Computed values

Calculations on Cu3AsSe4 [P-43m, cubic] with r2SCAN (remark: doubtful; metallic, and in good metals electrons carry most of the heat; the lattice part leaves out scattering by electrons, so may be too high) yield a κe (Wiedemann–Franz, 300 K) of 16.00 W/(m K), a lattice thermal conductivity (κxx + κyy + κzz)/3 at room temperature of 3.732 W/(m K) and an average κL at room temperature (isotopically pure) of 3.765 W/(m K). When Cu3AsSe4 (I-42m) is measured, the thermal conductivity is 1.9 W/(m K) (300 K).
Calculations on ScTiCoRu [P4mm] with r2SCAN yield an EFG Vzz (Sc) of -0.02 ×10²¹ V/m², an EFG Vzz (Ti) of 1.12 ×10²¹ V/m², a titanium electric field gradient (EFG) asymmetry parameter of 0.00, an abs(CQ) for Ti of 6.70 MHz, a highest zero-field quadrupole resonance frequency of the Ti nuclei of 1.44 MHz and an EFG Vzz (Co) of -1.65 ×10²¹ V/m².
With r2SCAN+rVV10, we obtain for alpha-Rb2Te [Pnma] (at 300 K) a median phonon MFP for thermal transport of 3.8 nm, a thermal-conductivity-weighted median phonon group velocity of 1.1 km s⁻¹ and a median lifetime of the phonons responsible for heat conduction of 3.4 ps.
Calculations on Cu8ZnIn2 [Immm] with r2SCAN yield an EFG Vzz (Zn) of -1.64 ×10²¹ V/m², a zinc electric field gradient (EFG) asymmetry parameter of 0.03, an abs(CQ) for Zn of 4.85 MHz, a highest zero-field quadrupole resonance frequency of the Zn nuclei of 1.46 MHz, an EFG Vzz (In) of 8.56 ×10²¹ V/m² and an indium electric field gradient (EFG) asymmetry parameter of 0.76.
With PBEsol, we obtain for a neutral Ti vacancy (next to 12 Ti) in Ti3Cu [P4/mmm, tetragonal] (32-atom cell, Cu-rich) an energy of formation of 2.91 eV.
Calculations on SrCuAsF [P4/nmm] (+2.25% shear strain between [100] and [001]) with HSE06 yield a frequency of the lowest Γ-point optical mode (negative values denote imaginary frequencies) of 63.37 cm^-1.
Calculations on BaCa4Mg5 [P4/mmm] with r2SCAN yield a mean atoms-in-molecules (AIM) charge on Ba of 0.87 e, a mean atoms-in-molecules (AIM) charge on Ca of 1.20 e and a mean atoms-in-molecules (AIM) charge on Mg of -1.13 e.
Calculations on Mo2CrB2 [Immm, orthorhombic] with r2SCAN yield an abs(CQ) for Cr of 9.92 MHz, a highest zero-field quadrupole resonance frequency of the Cr nuclei of 5.24 MHz, an EFG Vzz (B) of -0.23 ×10²¹ V/m², a boron electric field gradient (EFG) asymmetry parameter of 0.33, an abs(CQ) for B of 0.229 MHz and a highest zero-field quadrupole resonance frequency of the B nuclei of 0.117 MHz.
With r2SCAN+U, we obtain for AmTiSiO5 [Cc, monoclinic] an electron occupation of the 6d subshell per americium atom of 1.0, a band center ε_6d − E_VBM of occupied Am states of -5.59 eV, an electron occupation of the 5f subshell per americium atom of 6.4, a band center ε_5f − E_VBM of occupied Am states of -0.59 eV, an electron occupation of the 3d subshell per titanium atom of 2.0 and a band center ε_3d − E_VBM of occupied Ti states of -4.02 eV.
Calculations on Ti2FeRu [Fm-3m] with r2SCAN yield an ε2^inter(3 eV) of 28 and an ε2^inter(5 eV) of 12.
Calculations on YAl3N4 [Cm, monoclinic] with r2SCAN yield a K0 of 168 GPa.
With LAK, we obtain for RbCsTl2BrCl3 [Pm, monoclinic] (remark: doubtful) a hole effective mass (harmonic mean over directions) of 1.367 m_0.
With r2SCAN, we obtain for Y5Al2Te [I4/mcm] a theoretical VBM–CBM gap of 0.00 eV.
Calculations on a random substitutional alloy of Mn0.067B0.933N [P63/mmc, hexagonal] with r2SCAN+rVV10 (remark: The cell didn't keep the structure that is given, since its atoms moved up to 1.2 Å from their sites and it was strained by 9%, so its values are those of a distorted form) yield a site-averaged size of the atomic-sphere spin moment on manganese of 2.86 μB.
With PBEsol, we obtain for AlIn2P3 [P6322] an average volume per atom of 19.2 Å³ per atom.
Calculations on BaAlBrCl4 [C2/m] with r2SCAN+rVV10 yield a mh* along c of 1.9 m_0.
Calculations on aluminum antimonide (-3% uniaxial strain along [111]) with PET-OMat-S (machine-learned potential) yield an average volume per atom of 29.7 Å³ per atom. In the lab, unstrained AlSb (F-43m) shows a volume of 28.86 Å³/atom (diffraction).
Calculations on CrTa3Se6 [P6322, hexagonal] with r2SCAN + SOC yield a magnetocrystalline anisotropy K of -2.32 MJ/m³, a MAE of -2.9 meV per magnetic atom and a spin magnetization μ₀M of 0.18 T.
With HSE06, we obtain for CsPbSb [P63mc, hexagonal] a theoretical smallest direct band-gap energy Eg,dir of 0.85 eV.
Calculations on Cd2SnS2Te [P-3m1, trigonal] with WC yield a theoretical VBM–CBM gap of 0.00 eV.
Calculations on Sc2AsSe [P63/mmc, hexagonal] with r2SCAN yield a N(EF) of 0.53 per eV per atom.
With r2SCAN, we obtain for CsMgMnBi2 [P42/mmc, tetragonal] a K0 of 20 GPa.
With rev-vdW-DF2, we obtain for a sheet of Sb2S2Te (two layers, parallel, S over Sb) a bilayer E_bind per unit area of 0.287 J m-2.
With AMSET without the carriers' screening of phonons (r2SCAN's bands fitted to HSE06's, with spin-orbit coupling), we obtain for Cu2BeGeS4 [I-42m, tetragonal] a hole mobility at 600 K (AMSET) of 32 cm²/Vs, a maximum p-type power factor at 600 K from AMSET of 17.8 μW/(cm K²), a Seebeck coefficient calculated with AMSET at 600 K and a hole concentration of 10¹⁹ cm⁻³ of 427 uV/K, a peak p-type ZT at 600 K with an assumed lattice thermal conductivity of 0.72, a hole mobility μh at 600 K along the second-highest-mobility axis (AMSET) of 30 cm²/Vs and a Fröhlich scattering rate for holes in the pristine material at 600 K of 66.8 per ps.
Calculations on Sr3Au4Sn4 [Immm, orthorhombic] with r2SCAN yield a N_4d(EF) of Sr in states/(eV·Sr atom) of 0.32, a N_5d(EF) of Au in states/(eV·Au atom) of 0.091, a N_5s(EF) of Sn in states/(eV·Sn atom) of 0.057 and a N_5p(EF) of Sn in states/(eV·Sn atom) of 0.55.
With HSE06, we obtain for Na9U3Si4O20F2 [P2/m, monoclinic] a theoretical smallest direct band-gap energy Eg,dir of 2.01 eV.
With r2SCAN, we obtain for La2Ni15Au2 [R-3m, rhombohedral] a net magnetic moment μ of 0.37 μB per atom.
Calculations on mobile electrons in BaZn(CO3)F2 [P63/m, hexagonal] with PBEsol on HSE06 bands yield a DOS effective mass including valley degeneracy at room temperature of 0.53 m_0, an effective DOS N_eff (T = 300 K) of 0.97 ×10¹⁹ per cm³, a modelled thermoelectric power at 1 × 10¹⁸ carriers/cm³ and 300 K of -380 uV/K, a highest model-predicted power factor (PF) at room temperature of 1.2 μW/(cm K²), an ion-clamped dielectric constant of 2.70 and an εs of 13.6.
Calculations on ScGa2N3 [Amm2, orthorhombic] with PBEsol yield a hole effective mass (harmonic mean over directions) of 0.263 m_0.
Calculations on K2PbSnGeSe4 [Cm] with PBEsol (remark: doubtful) yield an electron effective mass m* of 0.44 m_0.
With r2SCAN, we obtain for GaP3O9 [Cc] an average volume per atom of 12.0 Å³ per atom.
With r2SCAN with HSE06 band edges, we obtain for substitutional O on the P site in SrSi7P10 [P1, triclinic] (site 1a at 0.55 0.16 0.91, in the growth that favours it most) a defect formation energy of the +1 charge state for EF at the valence band edge of -0.18 eV, a defect formation energy of the 0 charge state for EF at the valence band edge of 1.16 eV and a defect formation energy of the -1 charge state for EF at the valence band edge of 3.25 eV.